Computed values

| crystal | symmetry | method | calculated E_gap [eV] | experiment |
|---|---|---|---|---|
| rock-salt SrTe | Fm-3m | GW (G0W0 from r2SCAN) | 3.3 | smallest direct gap = 3.6 eV (optical spectroscopy) |